{"compound": "ZnAlSbTe", "space_group": "R3m", "method": "PET-OMat-S (machine-learned potential)", "remark": "without LO-TO splitting", "highest zone-center phonon frequency [cm⁻¹]": 306}
{"compound": "In4Al2AsSb5", "space_group": "P3m1", "method": "PET-OMat-S (machine-learned potential)", "remark": "without LO-TO splitting", "highest zone-center phonon frequency [cm⁻¹]": 303}
{"compound": "ordered Si0.25Ge0.75", "space_group": "R-3m", "method": "MACE-MPA-0 (machine-learned potential)", "remark": "without LO-TO splitting", "highest zone-center phonon frequency [cm⁻¹]": 399}
{"compound": "NaMnAsO4", "space_group": "Pnma", "method": "r2SCAN+U", "remark": "without LO-TO splitting", "highest zone-center phonon frequency [cm⁻¹]": 874}
{"compound": "TiBiS2", "space_group": "P-6m2", "system": "+1.8% shear strain between [11-20] and [0001]", "method": "GGA-PBEsol", "remark": "without LO-TO splitting", "highest zone-center phonon frequency [cm⁻¹]": 411}
{"compound": "(H3O)In(HPO3)2", "space_group": "P6_3mc", "method": "r2SCAN+rVV10", "remark": "has imaginary modes; without LO-TO splitting", "highest zone-center phonon frequency [cm⁻¹]": 3386}
{"compound": "TiPdAu", "space_group": "I4mm", "method": "SevenNet-l3i5 (machine-learned potential)", "remark": "without LO-TO splitting", "highest zone-center phonon frequency [cm⁻¹]": 201}
{"compound": "Al4PAs3", "space_group": "Pmm2", "method": "GFN1-xTB (tight binding)", "remark": "without LO-TO splitting", "highest zone-center phonon frequency [cm⁻¹]": 404}
{"compound": "ZrFePb2O6", "space_group": "Fm-3m", "method": "SevenNet-0 (machine-learned potential)", "remark": "without LO-TO splitting", "highest zone-center phonon frequency [cm⁻¹]": 651}
{"compound": "BaB2HfO6", "space_group": "R-3", "method": "MACE-MPA-0+D3(BJ) (machine-learned potential)", "remark": "without LO-TO splitting", "highest zone-center phonon frequency [cm⁻¹]": 1204}
{"compound": "BeCa2O3", "space_group": "Imm2", "method": "GGA-PBEsol", "remark": "without LO-TO splitting", "highest zone-center phonon frequency [cm⁻¹]": 606}
{"compound": "Na2MgH4", "space_group": "I4/mmm", "method": "GGA-PBEsol", "remark": "without LO-TO splitting", "highest zone-center phonon frequency [cm⁻¹]": 1496}
{"compound": "orthorhombic antimony triselenide", "system": "under biaxial strain of -3% in the (100) plane, other dimensions fixed", "expt.": "unstrained Sb2Se3 (orthorhombic Pbnm, Pnma): highest zone-centre phonon 213.3 cm⁻¹ (single crystal, Raman spectroscopy)", "method": "r2SCAN+D3(BJ)", "remark": "without LO-TO splitting", "highest zone-center phonon frequency [cm⁻¹]": 232}
{"compound": "BaP10", "space_group": "Cmc2_1", "method": "r²SCAN", "remark": "without LO-TO splitting", "highest zone-center phonon frequency [cm⁻¹]": 484}
{"compound": "Sn2Si3", "space_group": "Imm2", "system": "at 4.5 GPa", "method": "r²SCAN", "remark": "without LO-TO splitting", "highest zone-center phonon frequency [cm⁻¹]": 473}
{"compound": "YInOSe2", "space_group": "P4/nmm", "method": "GGA-PBEsol", "remark": "without LO-TO splitting", "highest zone-center phonon frequency [cm⁻¹]": 488}
{"compound": "Ca2SbN3", "space_group": "C2/c", "method": "r²SCAN", "remark": "without LO-TO splitting", "highest zone-center phonon frequency [cm⁻¹]": 661}
{"compound": "ordered Zr0.75Ti0.25Se0.5Te1.5", "space_group": "P2/m", "system": "-1% (001) biaxial strain", "method": "rVV10", "remark": "without LO-TO splitting", "highest zone-center phonon frequency [cm⁻¹]": 230}
{"compound": "V3TiRh2", "space_group": "P4mm", "method": "GGA-PBEsol", "remark": "without LO-TO splitting", "highest zone-center phonon frequency [cm⁻¹]": 324}
{"compound": "C6H4ClNO2", "space_group": "P1", "method": "r2SCAN+D3(BJ)", "remark": "without LO-TO splitting", "highest zone-center phonon frequency [cm⁻¹]": 3221}
{"compound": "Cd2ZrO4", "space_group": "Imma", "method": "r2SCAN+D3(BJ)", "remark": "without LO-TO splitting", "highest zone-center phonon frequency [cm⁻¹]": 640}
{"compound": "Cd2SiO4 (cadmium orthosilicate)", "space_group": "I4/mmm", "method": "r²SCAN", "remark": "without LO-TO splitting", "highest zone-center phonon frequency [cm⁻¹]": 795}
{"compound": "famatinite-type Cu3AsSe4", "method": "r²SCAN", "remark": "without LO-TO splitting", "highest zone-center phonon frequency [cm⁻¹]": 228}
{"compound": "ordered Ti2BiSb2.5As0.5", "space_group": "Amm2", "system": "-1.2% (010) biaxial strain", "method": "r²SCAN", "remark": "without LO-TO splitting", "highest zone-center phonon frequency [cm⁻¹]": 282}
{"compound": "CuNiInF6", "space_group": "P-31c", "method": "r2SCAN+U", "remark": "without LO-TO splitting", "highest zone-center phonon frequency [cm⁻¹]": 436}
{"compound": "SrCaCo(PO4)2", "space_group": "P-1", "method": "r2SCAN+U", "remark": "without LO-TO splitting", "highest zone-center phonon frequency [cm⁻¹]": 1140}
{"compound": "Ba4SbICl4", "space_group": "Cm", "system": "+1.5% uniaxial deformation along [010], cell otherwise fixed", "method": "r²SCAN", "remark": "without LO-TO splitting", "highest zone-center phonon frequency [cm⁻¹]": 183}
{"compound": "LaFBr2", "space_group": "P6_3/mmc", "system": "uniaxial strain ε = -0.75% along [11-20]", "method": "rVV10", "remark": "without LO-TO splitting", "highest zone-center phonon frequency [cm⁻¹]": 308}
{"compound": "B2 nickel monoaluminide", "space_group": "Pm-3m", "method": "HSE", "remark": "without LO-TO splitting", "highest zone-center phonon frequency [cm⁻¹]": 292}
{"compound": "Cs3Mo2Br9", "space_group": "P6_3/mmc", "method": "r2SCAN+U+rVV10", "remark": "without LO-TO splitting", "highest zone-center phonon frequency [cm⁻¹]": 248}
{"compound": "open-framework silicon (Si24)", "expt.": "Si (diamond cubic, Fd-3m): highest zone-centre phonon 520 cm⁻¹ (single crystal, micro-Raman)", "method": "r²SCAN", "remark": "without LO-TO splitting", "highest zone-center phonon frequency [cm⁻¹]": 524}
{"compound": "hexagonal dinickel phosphide", "method": "r²SCAN", "remark": "without LO-TO splitting", "highest zone-center phonon frequency [cm⁻¹]": 416}